Computed values

| Formula | Space group | Functional | Result | lab value |
|---|---|---|---|---|
| Ba<sub>2</sub>TiO<sub>4</sub> (barium titanium oxide) | P2<sub>1</sub>/c | Boltzmann equation in r2SCAN | wave-like tunneling fraction of the lattice thermal conductivity at 300 K from the Boltzmann transport equation with r2SCAN 29.37 %; ratio of maximum to minimum directional lattice thermal conductivity at 300 K from the Boltzmann transport equation with the r2SCAN functional 1.48; minimum principal component of κ<sub>ph</sub>(300 K) from the BTE at the r²SCAN level 1.05 W m⁻¹ K⁻¹; mean ratio of phonon line width to phonon frequency at 300 K (DFT-BTE, r2SCAN) 4.85 %; isotropic average of the lattice thermal conductivity at 300 K at the r2SCAN level 1.25 W m⁻¹ K⁻¹ | - |
| Zn<sub>3</sub>BeSe<sub>4</sub> (zinc beryllium selenide) | P-43m | Boltzmann equation in r2SCAN | wave-like tunneling fraction of the lattice thermal conductivity at 300 K from the Boltzmann transport equation with r2SCAN 0.94 %; ratio of maximum to minimum directional lattice thermal conductivity at 300 K from the Boltzmann transport equation with the r2SCAN functional 1.00; lowest directional κ<sub>L</sub> at 300 K (r2SCAN) 16.0 W m⁻¹ K⁻¹; mean ratio of phonon line width to phonon frequency at 300 K (DFT-BTE, r2SCAN) 0.65 %; κ<sub>l</sub>,avg (300 K, phonon BTE, r2SCAN) 15.97 W m⁻¹ K⁻¹ | - |
| Li2BeSiO4 | C2221 | Boltzmann equation in r2SCAN | wave-like tunneling fraction of the lattice thermal conductivity at 300 K from the Boltzmann transport equation with r2SCAN 4.07 %; κ<sub>L</sub>,max/κ<sub>L</sub>,min (r2SCAN, 300 K) 1.46; lowest directional κ<sub>L</sub> at 300 K (r2SCAN) 13.12 W m⁻¹ K⁻¹; mode-averaged phonon linewidth normalized by frequency at 300 K with the r2SCAN meta-GGA 1.8 %; κ<sub>l</sub>,avg (300 K, phonon BTE, r2SCAN) 15.47 W m⁻¹ K⁻¹ | - |
| CdMg<sub>2</sub>TeSe<sub>2</sub> | Cmc2<sub>1</sub> | Boltzmann equation in r2SCAN+rVV10 | wave-like tunneling fraction of the lattice thermal conductivity at 300 K from the Boltzmann transport equation with r2SCAN 2.10 %; ratio of maximum to minimum directional lattice thermal conductivity at 300 K from the Boltzmann transport equation with the r2SCAN functional 1.29; minimum principal component of κ<sub>ph</sub>(300 K) from the BTE at the r²SCAN level 3.89 W m⁻¹ K⁻¹; mean ratio of phonon line width to phonon frequency at 300 K (DFT-BTE, r2SCAN) 1.21 %; κ<sub>l</sub>,avg (300 K, phonon BTE, r2SCAN) 4.40 W m⁻¹ K⁻¹ | - |
| YBiSe3 | R3m | Boltzmann equation in r2SCAN+rVV10 | wave-like tunneling fraction of the lattice thermal conductivity at 300 K from the Boltzmann transport equation with r2SCAN 2.27 %; mean ratio of phonon line width to phonon frequency at 300 K (DFT-BTE, r2SCAN) 1.75 % | - |
| InTe | P63/mmc | Boltzmann equation in r2SCAN+rVV10 | wave-like tunneling fraction of the lattice thermal conductivity at 300 K from the Boltzmann transport equation with r2SCAN 0.00 %; ratio of maximum to minimum directional lattice thermal conductivity at 300 K from the Boltzmann transport equation with the r2SCAN functional 5.85; minimum principal component of κ<sub>ph</sub>(300 K) from the BTE at the r²SCAN level 1.32 W m⁻¹ K⁻¹; mean ratio of phonon line width to phonon frequency at 300 K (DFT-BTE, r2SCAN) 1.10 %; κ<sub>l</sub>,avg (300 K, phonon BTE, r2SCAN) 5.61 W m⁻¹ K⁻¹ | InTe (I4/mcm): thermal conductivity = 1 W/(m K) (300 K) |
| CuGa2AsTe2 | I-4m2 | Boltzmann equation in r2SCAN+rVV10 | wave-like tunneling fraction of the lattice thermal conductivity at 300 K from the Boltzmann transport equation with r2SCAN 0.39 %; ratio of maximum to minimum directional lattice thermal conductivity at 300 K from the Boltzmann transport equation with the r2SCAN functional 1.62; minimum principal component of κ<sub>ph</sub>(300 K) from the BTE at the r²SCAN level 9.85 W m⁻¹ K⁻¹; mean ratio of phonon line width to phonon frequency at 300 K (DFT-BTE, r2SCAN) 0.73 %; κ<sub>l</sub>,avg (300 K, phonon BTE, r2SCAN) 13.92 W m⁻¹ K⁻¹; average κ<sub>lat</sub> (r2SCAN+vdW, 300 K, grain size 20 nm) 3.14 W m⁻¹ K⁻¹ | - |
| SnZnSbP | Cc | Boltzmann equation in r2SCAN+rVV10 | wave-like tunneling fraction of the lattice thermal conductivity at 300 K from the Boltzmann transport equation with r2SCAN 0.46 %; ratio of maximum to minimum directional lattice thermal conductivity at 300 K from the Boltzmann transport equation with the r2SCAN functional 1.04; minimum principal component of κ<sub>ph</sub>(300 K) from the BTE at the r²SCAN level 13.20 W m⁻¹ K⁻¹; mean ratio of phonon line width to phonon frequency at 300 K (DFT-BTE, r2SCAN) 0.53 %; κ<sub>l</sub>,avg (300 K, phonon BTE, r2SCAN) 13.42 W m⁻¹ K⁻¹ | - |
| SnCd<sub>2</sub>SiP<sub>4</sub> | I-4 | Boltzmann equation in r2SCAN+rVV10 | wave-like tunneling fraction of the lattice thermal conductivity at 300 K from the Boltzmann transport equation with r2SCAN 0.47 %; lattice thermal conductivity anisotropy κ<sub>max</sub>/κ<sub>min</sub> at 300 K (dispersion-corrected r2SCAN) 1.18; smallest principal value of the lattice thermal conductivity tensor at 300 K from r²SCAN with van der Waals interactions 10.66 W m⁻¹ K⁻¹; average frequency-normalised phonon broadening at 300 K from r2SCAN including dispersion interactions 1.0 %; κ<sub>l</sub>,avg (300 K, phonon BTE, r2SCAN) 11.91 W m⁻¹ K⁻¹ | - |
| Mg<sub>2</sub>Si<sub>5</sub>N<sub>8</sub> | Cc | Boltzmann equation in r2SCAN | wave-like tunneling fraction of the lattice thermal conductivity at 300 K from the Boltzmann transport equation with r2SCAN 8.58 %; ratio of maximum to minimum directional lattice thermal conductivity at 300 K from the Boltzmann transport equation with the r2SCAN functional 1.78; minimum principal component of κ<sub>ph</sub>(300 K) from the BTE at the r²SCAN level 6.64 W m⁻¹ K⁻¹; mean ratio of phonon line width to phonon frequency at 300 K (DFT-BTE, r2SCAN) 1.55 %; isotropic average of the lattice thermal conductivity at 300 K at the r2SCAN level 9.13 W m⁻¹ K⁻¹ | - |
| Sn<sub>3</sub>P<sub>2</sub>O<sub>8</sub> | P2<sub>1</sub>/c | Boltzmann equation in r2SCAN | wave-like tunneling fraction of the lattice thermal conductivity at 300 K from the Boltzmann transport equation with r2SCAN 34.42 %; mode-averaged phonon linewidth normalized by frequency at 300 K with the r2SCAN meta-GGA 4.5 % | - |
| Cd2Sn2SbP3 | C2 | Boltzmann equation in r2SCAN+rVV10 | wave-like tunneling fraction of the lattice thermal conductivity at 300 K from the Boltzmann transport equation with r2SCAN 0.54 %; ratio of maximum to minimum directional lattice thermal conductivity at 300 K from the Boltzmann transport equation with the r2SCAN functional 1.22; minimum principal component of κ<sub>ph</sub>(300 K) from the BTE at the r²SCAN level 7.64 W m⁻¹ K⁻¹; mean ratio of phonon line width to phonon frequency at 300 K (DFT-BTE, r2SCAN) 0.82 %; κ<sub>l</sub>,avg (300 K, phonon BTE, r2SCAN) 8.42 W m⁻¹ K⁻¹; average κ<sub>lat</sub> (r2SCAN+vdW, 300 K, grain size 20 nm) 1.72 W m⁻¹ K⁻¹ | - |
| Th2N2Te | I4/mmm | Boltzmann equation in r2SCAN | wave-like tunneling fraction of the lattice thermal conductivity at 300 K from the Boltzmann transport equation with r2SCAN 1.00 %; ratio of maximum to minimum directional lattice thermal conductivity at 300 K from the Boltzmann transport equation with the r2SCAN functional 5.07; minimum principal component of κ<sub>ph</sub>(300 K) from the BTE at the r²SCAN level 2.85 W m⁻¹ K⁻¹; mode-averaged phonon linewidth normalized by frequency at 300 K with the r2SCAN meta-GGA 0.9 %; isotropic average of the lattice thermal conductivity at 300 K at the r2SCAN level 10.59 W m⁻¹ K⁻¹ | - |
| double perovskite TaInBa<sub>2</sub>O<sub>6</sub> | - | Boltzmann equation in r2SCAN | wave-like tunneling fraction of the lattice thermal conductivity at 300 K from the Boltzmann transport equation with r2SCAN 5.75 %; ratio of maximum to minimum directional lattice thermal conductivity at 300 K from the Boltzmann transport equation with the r2SCAN functional 1.00; minimum principal component of κ<sub>ph</sub>(300 K) from the BTE at the r²SCAN level 6.65 W m⁻¹ K⁻¹; mean ratio of phonon line width to phonon frequency at 300 K (DFT-BTE, r2SCAN) 2.08 %; isotropic average of the lattice thermal conductivity at 300 K at the r2SCAN level 6.65 W m⁻¹ K⁻¹ | - |
| Sc<sub>4</sub>GeTe<sub>4</sub> | C2/m | Boltzmann equation in r2SCAN | wave-like tunneling fraction of the lattice thermal conductivity at 300 K from the Boltzmann transport equation with r2SCAN 2.52 %; mean ratio of phonon line width to phonon frequency at 300 K (DFT-BTE, r2SCAN) 1.17 % | - |
| GeTe | Cmcm | Boltzmann equation in r2SCAN+D4 | wave-like tunneling fraction of the lattice thermal conductivity at 300 K from the Boltzmann transport equation with r2SCAN 0.98 %; mean ratio of phonon line width to phonon frequency at 300 K (DFT-BTE, r2SCAN) 1.60 % | - |
| SnWO4 | Pnna | Boltzmann equation in r2SCAN | wave-like tunneling fraction of the lattice thermal conductivity at 300 K from the Boltzmann transport equation with r2SCAN 33.33 %; ratio of maximum to minimum directional lattice thermal conductivity at 300 K from the Boltzmann transport equation with the r2SCAN functional 1.17; minimum principal component of κ<sub>ph</sub>(300 K) from the BTE at the r²SCAN level 1.62 W m⁻¹ K⁻¹; mean ratio of phonon line width to phonon frequency at 300 K (DFT-BTE, r2SCAN) 6.81 %; κ<sub>l</sub>,avg (300 K, phonon BTE, r2SCAN) 1.72 W m⁻¹ K⁻¹ | - |
| Mg<sub>2</sub>CdZn<sub>2</sub>Se<sub>5</sub> (magnesium cadmium zinc selenide) | Imm2 | Boltzmann equation in r2SCAN+rVV10 | wave-like tunneling fraction of the lattice thermal conductivity at 300 K from the Boltzmann transport equation with r2SCAN 2.17 %; ratio of maximum to minimum directional lattice thermal conductivity at 300 K from the Boltzmann transport equation with the r2SCAN functional 1.63; minimum principal component of κ<sub>ph</sub>(300 K) from the BTE at the r²SCAN level 4.89 W m⁻¹ K⁻¹; average frequency-normalised phonon broadening at 300 K from r2SCAN including dispersion interactions 1.1 %; κ<sub>l</sub>,avg (300 K, phonon BTE, r2SCAN) 6.47 W m⁻¹ K⁻¹ | - |
| Zn3BeS4 | R3m | Boltzmann equation in r2SCAN | wave-like tunneling fraction of the lattice thermal conductivity at 300 K from the Boltzmann transport equation with r2SCAN 1.83 %; ratio of maximum to minimum directional lattice thermal conductivity at 300 K from the Boltzmann transport equation with the r2SCAN functional 1.14; minimum principal component of κ<sub>ph</sub>(300 K) from the BTE at the r²SCAN level 16.74 W m⁻¹ K⁻¹; mean ratio of phonon line width to phonon frequency at 300 K (DFT-BTE, r2SCAN) 1.16 %; κ<sub>l</sub>,avg (300 K, phonon BTE, r2SCAN) 18.36 W m⁻¹ K⁻¹; r2SCAN orientationally averaged lattice thermal conductivity κ<sub>lat</sub> for 20 nm grains at 300 K 3.91 W m⁻¹ K⁻¹ | - |
| cubic BaSnO3 | Pm-3m | Boltzmann equation in r2SCAN+rVV10 | wave-like tunneling fraction of the lattice thermal conductivity at 300 K from the Boltzmann transport equation with r2SCAN 3.38 %; ratio of maximum to minimum directional lattice thermal conductivity at 300 K from the Boltzmann transport equation with the r2SCAN functional 1.00; minimum principal component of κ<sub>ph</sub>(300 K) from the BTE at the r²SCAN level 9.09 W m⁻¹ K⁻¹; mean ratio of phonon line width to phonon frequency at 300 K (DFT-BTE, r2SCAN) 2.16 %; κ<sub>l</sub>,avg (300 K, phonon BTE, r2SCAN) 9.09 W m⁻¹ K⁻¹ | thermal conductivity = 13.2 W/(m K) (single crystal, 300 K, 3-omega) |
| wolframite-type WZnO<sub>4</sub> | - | Boltzmann equation in r2SCAN | wave-like tunneling fraction of the lattice thermal conductivity at 300 K from the Boltzmann transport equation with r2SCAN 8.42 %; ratio of maximum to minimum directional lattice thermal conductivity at 300 K from the Boltzmann transport equation with the r2SCAN functional 2.50; minimum principal component of κ<sub>ph</sub>(300 K) from the BTE at the r²SCAN level 2.57 W m⁻¹ K⁻¹; mean ratio of phonon line width to phonon frequency at 300 K (DFT-BTE, r2SCAN) 2.50 %; κ<sub>l</sub>,avg (300 K, phonon BTE, r2SCAN) 4.37 W m⁻¹ K⁻¹; r2SCAN orientationally averaged lattice thermal conductivity κ<sub>lat</sub> for 20 nm grains at 300 K 2.63 W m⁻¹ K⁻¹ | thermal conductivity = 4.54 W/(m K) (along c, 300 K, steady-state longitudinal heat flow) |
| KZn2(BO3)Br2 | R32, #155 | Boltzmann equation in r2SCAN | wave-like tunneling fraction of the lattice thermal conductivity at 300 K from the Boltzmann transport equation with r2SCAN 15.00 %; ratio of maximum to minimum directional lattice thermal conductivity at 300 K from the Boltzmann transport equation with the r2SCAN functional 1.91; minimum principal component of κ<sub>ph</sub>(300 K) from the BTE at the r²SCAN level 0.68 W m⁻¹ K⁻¹; mean ratio of phonon line width to phonon frequency at 300 K (DFT-BTE, r2SCAN) 4.40 %; isotropic average of the lattice thermal conductivity at 300 K at the r2SCAN level 1.09 W m⁻¹ K⁻¹ | - |
| ZnBe<sub>3</sub>Te<sub>4</sub> (zinc beryllium telluride) | P-43m | Boltzmann equation in r2SCAN | wave-like tunneling fraction of the lattice thermal conductivity at 300 K from the Boltzmann transport equation with r2SCAN 1.00 %; ratio of maximum to minimum directional lattice thermal conductivity at 300 K from the Boltzmann transport equation with the r2SCAN functional 1.00; minimum principal component of κ<sub>ph</sub>(300 K) from the BTE at the r²SCAN level 24.37 W m⁻¹ K⁻¹; mean ratio of phonon line width to phonon frequency at 300 K (DFT-BTE, r2SCAN) 0.50 %; isotropic average of the lattice thermal conductivity at 300 K at the r2SCAN level 24.4 W m⁻¹ K⁻¹ | - |
| Sc<sub>2</sub>GeTe | R-3m | Boltzmann equation in r2SCAN | wave-like tunneling fraction of the lattice thermal conductivity at 300 K from the Boltzmann transport equation with r2SCAN 0.98 %; mean ratio of phonon line width to phonon frequency at 300 K (DFT-BTE, r2SCAN) 0.83 % | - |